Computed values

We ran r²SCAN on Th7Al13 in P-6 and found that its heat of formation is -0.42 eV/atom. We ran r²SCAN on Na2BeSiO4 in I-4 and found that its Debye average elastic wave velocity (v_m) is 4.78 km/s, its max. P-wave velocity V_P over all directions is 8.62 km/s, its min. single-crystal sound speed (all directions) is 3.11 km/s, its polycrystalline acoustic impedance is 22.6 MRayl and its amorphous limit of the lattice thermal conductivity at 300 K from the Cahill model is 1.44 W/mK. When CLi in Immm (under 4 GPa) is calculated with r²SCAN (remark: doubtful), the lattice constant c is 5.173 angstrom. Experimentally, CLi (Immm) has a = 3.652, b = 4.831, c = 5.434 Å (diffraction, on the paper's own axes). We ran r2SCAN, from the optical spectrum on Al2Ge3MoRh2 in P-1 (wavelength: 633, thickness: 10) and found that its intraband plasma frequency is 1.60 eV. We ran r2SCAN fit to orders, Monte Carlo on SrCoFeO4 in Cc (transition: Curie) and found that its Curie temperature from exchange parameters fitted to energies of magnetic configurations is 960 K. When gamma AlTi (under 2 GPa) is calculated with r²SCAN, the ρ(300 K) is 16.5 μΩ-cm. Experiment gives AlTi (phase not stated) at ambient pressure a resistivity of 48.5 μΩ cm (fused sample). When IKO3 in Pna21 is calculated with r2SCAN+rVV10, the calculated band-gap energy is 3.18 eV. Measurements on IKO3 (P1) find an optical gap of 4.02 eV (single crystal, 298 K, optical absorption edge). We ran linear response in PBEsol on LiTiSiAs in P4/nmm and found that its electron-phonon coupling constant λ is 0.23. We ran PET-OMAD-S (machine-learned potential) on CdIn2 in Fm-3m and found that its longitudinal sound speed in the polycrystalline material is 2.524 km/s, its speed of sound (shear waves, polycrystal) is 0.823 km/s and its θ_D from the mean sound velocity is 93.50 K. We ran r²SCAN on Al2Be15C11Si2 in P3m1 and found that its magnetization M is 0.00 Bohr magnetons per atom. We ran PET-OMat-S (machine-learned potential) on NiAgAl in I4mm and found that its frequency of the lowest Γ-point optical mode (negative values denote imaginary frequencies) is 125.7 1/cm. When AlCY in Cmcm is calculated with r²SCAN, the cell volume per atom is 17.9 Å^3/atom. When Rh4PbBi in F-43m is calculated with r²SCAN, the volumetric mass density is 12.86 g/cm3, the decomposition energy ΔE_d (compound minus competing phases) is 294 meV/atom, the cohesive energy E_c is 4.30 eV/atom and the Fermi-level density of states is 0.81 per eV per atom. We ran AM05 on As5NiOs3Sb3 in Pm (in the Fe3NiSb3As5 lattice) (remark: doubtful: the average over energy may be far from the value at the Fermi level itself, and can even change the other way) and found that its electronic density of states near the Fermi level (within about 0.4 eV) is 0.249 states/eV per atom. We ran r²SCAN on AlLiO6Pd2 in C2/m and found that its volumetric mass density is 5.13 g/cm3 and its cohesive energy E_c is 4.48 eV/atom. We ran r2SCANh on H6Li2Pt in Fm-3m and found that its heat of formation is -0.45 eV/atom. When Bi2C3N6 in R-3c is calculated with r²SCAN, the cell volume per atom is 18.1 Å^3/atom. We ran LDA on a two-dimensional structure of ordered MoSe0.5S1.5 and found that its frequency of the lowest Γ-point optical mode (negative values denote imaginary frequencies) is 140.6 1/cm. When Cl2CsTl in Pm is calculated with r²SCAN, the effective mass of electrons is 0.58 m0. We ran r2SCAN+U+rVV10 on Mn2O13V4 in C2/m and found that its volumetric mass density is 3.83 g/cm3 and its decomposition energy ΔE_d (compound minus competing phases) is 44 meV/atom. We ran PET-OMAD-S (machine-learned potential) on MoN4Zr3 in P-6m2 and found that its second-order elastic constant C44 is 121.9 GPa, its ν_VRH is 0.289, its longitudinal sound speed in the polycrystalline material is 7.302 km/s, its speed of sound (shear waves, polycrystal) is 3.976 km/s and its θ_D from the mean sound velocity is 590.5 K. When Cd2MgO6Zn3 in C2 is calculated with HSE06, the calculated lowest direct band-gap energy E_dir is 2.049 eV. We ran r²SCAN on CoH4Th in P21/m and found that its cell volume per atom is 9.3 Å^3/atom. When Al2GaN3 in P3m1 (+2% biaxial strain parallel to (11-20)) is calculated with HSE06@PBE, the calculated lowest direct band-gap energy E_dir is 3.922 eV. Measurements on Al2GaN3 (alloy, P63mc) find a band gap of 4.87 eV (film, optical transmittance and reflectance).